Formation energy: theory against experiment

CuSeO4·5H2O (P-1)
- calculated, r²SCAN+rVV10: -0.985 eV/atom
- calculated, r²SCAN+U+rVV10: -1.014 eV/atom
- lab: -466.96 kcal/mol for CuSeO4(H2O)5, or -0.96426 eV/atom (formation enthalpy, 298 K)
- lab: -1973.3 kJ/mol for CuSeO4(H2O)5, or -0.97391 eV/atom (formation enthalpy, single crystal, 298 K, solution calorimetry)
- lab: -1951 kJ/mol for CuSeO4(H2O)5, or -0.9629 eV/atom (formation enthalpy, triclinic)

OsSi2 (Cmce)
- calculated, r²SCAN+rVV10: -0.478 eV/atom
- calculated, r2SCAN: -0.48 eV/atom
- calculated, PBEsol: -0.505 eV/atom
- calculated, MACE-MPA-0 (machine-learned potential): -0.434 eV/atom
- calculated, PET-OMat-S (machine-learned potential): -0.433 eV/atom
- lab: -114.7 kJ/mol, or -0.3963 eV/atom (formation enthalpy)
- lab: -24.6 kcal/mol, or -0.356 eV/atom (formation enthalpy, 298 K)

CdSb (Pbca)
- calculated, PET-OMAD-S+D3(BJ) (machine-learned potential): 0.04 eV/atom
- calculated, PBE0: -0.118 eV/atom
- calculated, PET-OMATPES (a learned potential that was trained on r²SCAN), at its own relaxed structure and not DFT's: -0.098 eV/atom
- calculated, r²SCAN+D3: -0.086 eV/atom
- calculated, LDA: -0.006 eV/atom
- calculated, PBE: -0.047 eV/atom
- calculated, PBEsol: -0.012 eV/atom
- calculated, r2SCAN: -0.109 eV/atom
- lab: -15.1 kJ/mol, or -0.0781 eV/atom (formation enthalpy, 298 K)
- lab: -14.4 kJ/mol, or -0.0746 eV/atom (formation enthalpy, 298 K)

rock-salt RbI (Fm-3m)
- calculated, LDA: -1.5 eV/atom
- calculated, HSE06, corrected for spin-orbit coupling: -1.635 eV/atom
- calculated, HSE06: -1.649 eV/atom
- calculated, r²SCANh: -1.758 eV/atom
- calculated, revPBE: -1.522 eV/atom
- calculated, PBE: -1.518 eV/atom
- calculated, PBEsol: -1.483 eV/atom
- calculated, r2SCAN: -1.728 eV/atom
- lab: -330 kJ/mol, or -1.7 eV/atom (formation enthalpy, 298 K, thermochemical table)
- lab: -334 kJ/mol, or -1.73 eV/atom (formation enthalpy, cubic, 298 K)